Crystal, Symmetry, Theory, K0 [GPa], measured
Na3Li3BeS4, P63mc, r2SCAN meta-GGA, 41, -
Pd8Pt2Ag, C2/m, r2SCAN meta-GGA, 187, -
Pt2PdIn, P4/mmm, r2SCAN meta-GGA, 198, -
Ag2ZrSn, P4/mmm, r2SCAN meta-GGA, 101, -
Cd2SnGeP4, I-4, PET-MAD-S 1.6 (machine-learned potential), 66, -
SrMgAg2, Pnma, r2SCAN meta-GGA, 39, -
Ca2NH, Fd-3m, r2SCAN meta-GGA, 59, -
CaV2O6, C2/m, r2SCAN meta-GGA, 34, "bulk modulus = 49.1 GPa (powder, high-pressure synchrotron X-ray diffraction)"